formula  space group  experiment  theory  bulk elastic modulus [GPa]
TeS2  P212121  -  r2SCAN+D3(BJ)  15
La2MgPt3Al4  P-4m2  -  r2SCAN  105
ordered ZrAl0.5In0.5  I4/mmm  -  MACE-MPA-0 (machine-learned potential)  98
CoPtNi5  R3m  -  EAM (force field)  179
Sr2V3O8(OH)  P21/m  -  r2SCAN+U  90
RbOsF6  R-3m  -  SevenNet-l3i5 (machine-learned potential)  20
C6H8N2  P21/c  -  r2SCAN+rVV10  12
L12 Ti3Al  Pm-3m  Ti3Al (P63/mmc): bulk modulus = 113 GPa  r2SCAN  109